First-principles data

monoclinic zirconium oxide, Y<sub>Zr</sub>-N<sub>O</sub> | PBE0 | transition level (+4/+3) above E<sub>v</sub> 1.31 eV | transition level (+3/+1) above E<sub>v</sub> 2.08 eV | transition level (+1/-2) above E<sub>v</sub> 2.50 eV
Sr<sub>3</sub>Ni<sub>2</sub>Sn<sub>4</sub> in C2/m | DFT (r2SCAN) | single-crystal elastic constant C44 30.1 GPa | single-crystal elastic constant C55 19.6 GPa | single-crystal elastic constant C66 32.0 GPa | single-crystal elastic constant C15 6.8 GPa | single-crystal elastic constant C25 -3.1 GPa | single-crystal elastic constant C35 1.3 GPa
TiZr<sub>5</sub> in C2/m | hybrid DFT (HSE06) | min. optical phonon freq. at Γ (imag. as negative) -135.8 cm⁻¹
BaSr in P2<sub>1</sub>/m | DFT (r2SCAN) | convex hull distance ΔE<sub>hull</sub> 0.0 meV/atom | crystal binding energy relative to isolated atoms 1.93 eV/atom | mass density 3.06 g/cc
Sm3ReO8 in P21/c | DFT (r2SCAN) | energy offset between the first and second valence bands 0.00 eV
Cd<sub>2</sub>Sc<sub>2</sub>O<sub>5</sub> in Pmn2<sub>1</sub> | DFT (r2SCAN) | volume per atom 13.0 Å³/atom
Sn2C in P-3m1 | DFT (r2SCAN) (remark: the magnetic order is undecided) | max. atomic moment 0.20 Bohr magnetons | saturation magnetization 0.01 T | magnitude of the spin polarization at the Fermi level 1 %
Tl<sub>5</sub>Nb<sub>2</sub>S<sub>4</sub>Cl<sub>9</sub> in Immm | r2SCAN+rVV10 | average Bader charge of Tl 0.76 e | average Bader charge of Nb 1.89 e | average Bader charge of S -0.38 e | average Bader charge of Cl -0.67 e
vanadyl selenite (VO(SeO<sub>3</sub>)) in P2<sub>1</sub>/c, neutral v<sub>Se</sub>, Se-rich | r2SCAN+U | defect formation energy without geometry optimisation 6.63 eV | change in total magnetic moment -4 Bohr magnetons
Na2NiC4 in C2/m | hybrid DFT (HSE06) (remark: without LO-TO splitting) | maximum zone-center phonon frequency (no LO-TO splitting) 2035 cm⁻¹
LiTl<sub>2</sub>AgTe<sub>2</sub> in Ibam | r2SCAN + spin-orbit coupling | spin-orbit-induced spin splitting in the valence band 0.00 meV | valence-band spin-splitting coefficient α 0.00 eV Å | spin-orbit-induced spin splitting in the conduction band 0.00 meV | conduction-band spin-splitting coefficient α 0.00 eV Å
Li<sub>2</sub>ZrTeO<sub>6</sub> in R3 | DFT (r2SCAN) | optical permittivity ε<sub>opt</sub> 3.97 | min. optical phonon freq. (Γ point) 178 cm⁻¹ | maximum zone-center phonon frequency with LO-TO splitting 831 cm⁻¹ | mean polar phonon frequency 225 cm⁻¹
HgIn<sub>4</sub>As<sub>4</sub>Se in R3m, Se<sub>As</sub>, site 3a at 0 0 0.05, in the growth that favours it most | r2SCAN+rVV10 with HSE06 band edges (remark: Its formation energy is below zero at every Fermi level, so either the crystal takes up this defect in bulk, or a competing phase that would limit it isn't listed) | formation energy for E<sub>F</sub> in the middle of the band gap -0.36 eV
Ca<sub>2</sub>PtZn<sub>2</sub> in C2/c | DFT (r2SCAN) | nearest-neighbour Pt–Zn distance 2.55 Å | nearest-neighbour Ca–Zn distance 3.05 Å
amorphous 43.8In<sub>2</sub>O<sub>3</sub>·43.8ZnO·12.5Al<sub>2</sub>O<sub>3</sub> | r2SCAN+rVV10 (remark: a learned potential made the glass) | ρ 6.071 g/cc | Young's modulus 104.383 GPa | average cation coordination number 5.036 | bond length averaged over all bonds 2.068 Å | energy of formation from the elements -1.962 eV/atom
β-gallia, S<sub>O</sub>-N<sub>O</sub> | DFT (r2SCAN) | transition level (+3/+1) above E<sub>v</sub> 0.35 eV | transition level (+1/-1) above E<sub>v</sub> 2.05 eV
ZrRhGe<sub>2</sub> in Pbam | DFT (r2SCAN) | Zr 4d orbital occupancy per atom 3.1 | E<sub>F</sub>-referenced center of mass of the occupied Zr 4d partial DOS -2.56 eV | Rh 4d orbital occupancy per atom 8.3 | E<sub>F</sub>-referenced center of mass of the occupied Rh 4d partial DOS -3.27 eV | Ge 4s orbital occupancy per atom 1.4 | E<sub>F</sub>-referenced center of mass of the occupied Ge 4s partial DOS -9.28 eV
Be2CdZn2S5 in R3m, +1% biaxial strain in the (11-20) plane | hybrid DFT (HSE06) | theoretical direct band gap 3.101 eV | energy relative to the unstrained structure 1.772 meV/atom | mean biaxial stress (tension positive) 1.512 GPa
Mg3SSe2 in Immm | DFT (PBEsol) (remark: without LO-TO splitting) | maximum zone-center phonon frequency (no LO-TO splitting) 261 cm⁻¹
SrLaGa3O7 in Cmm2 | DFT (r2SCAN) | average on-site harmonic force constant for strontium 101 N/m | average on-site harmonic force constant for lanthanum 168 N/m | average on-site harmonic force constant for gallium 395 N/m | average on-site harmonic force constant for oxygen 219 N/m
Cl4Cs2F2Rh in C2/m, No. 12 | r2SCAN+rVV10 | N<sub>v</sub> at 300 K 5.7e+20 cm⁻³ | energy offset ΔE to the next same-spin valence band 0.00 eV | energy distance to the opposite-spin VBM 0.22 eV
Mn<sub>3</sub>Sn in Pm-3n | DFT (r2SCAN) | smallest manganese–manganese separation d<sub>min</sub> 2.56 Å | nearest-neighbour Mn–Sn distance 2.86 Å
SrCaAg<sub>2</sub>Bi<sub>2</sub> in P3m1 | r2SCAN+rVV10 | modulus of elasticity in shear 27.0 GPa | Young's modulus 67.8 GPa | Poisson's ratio σ 0.26 | mass density 7.67 g/cc | K 43.1 GPa | universal anisotropic index 0.41
Zr4PTe5 in C2/m | r2SCAN+rVV10 | principal component of the electric field gradient at the phosphorus site -1.15 ×10²¹ V/m² | electric field gradient asymmetry η at the phosphorus nucleus 0.32
CaGaP in Pnma | DFT (r2SCAN) | reflectance at 450 nm 42 % | reflectance at 550 nm 43 % | reflectance at 633 nm 37 % | reflectance at 650 nm 37 %
BaSrIr2O6 in P3m1 | DFT (r2SCAN) (remark: doubtful: the cell and its end members may not have kept one structure) | E<sub>mix</sub> (ref. BaIrO<sub>3</sub> and SrIrO<sub>3</sub>, both P63mc) 6.330 meV/atom
monoclinic CsSnCl3 in P21/c, (011) surface, ending in Cl over Cl and 2 Cs, from the bulk band edges | hybrid DFT (HSE06) | surface electron affinity χ 2.55 eV [lab value: CsSnCl3 (Pm-3m): surface electron affinity = 3.47 eV (film, IPES aligned with DFT DOS)]
Tl<sub>2</sub>BiP<sub>2</sub>S<sub>7</sub> in C2/c | r2SCAN+rVV10 | Tl 6s orbital occupancy per atom 2.0 | centroid of the occupied Tl 6s PDOS (E<sub>VBM</sub> = 0) -3.73 eV | Tl 6p orbital occupancy per atom 0.9 | Bi 6s orbital occupancy per atom 2.0 | centroid of the occupied Bi 6s PDOS (E<sub>VBM</sub> = 0) -9.77 eV | Bi 6p orbital occupancy per atom 2.1
film of Rh<sub>2</sub>P on AlGaSb<sub>2</sub>(001) | DFT (r2SCAN) | interfacial energy 0.62 J/m2
Sc2CuZn in Cmcm | DFT (r2SCAN) | heat of formation -0.34 eV/atom
V2Ni3Ir4 in C2/m | DFT (r2SCAN) | vanadium site moment -0.22 Bohr magnetons
MoRh<sub>4</sub>Pt<sub>4</sub> in I4/mmm | DFT (r2SCAN) (remark: metallic, and in good metals electrons carry most of the heat) | Pugh's ratio B/G 2.08 | longitudinal acoustic velocity 5.34 km/s | shear sound velocity 2.89 km/s | v<sub>m</sub> 3.22 km/s | Debye temperature T<sub>D</sub> 393 K | minimum lattice thermal conductivity κ<sub>min</sub> 1.0 W/mK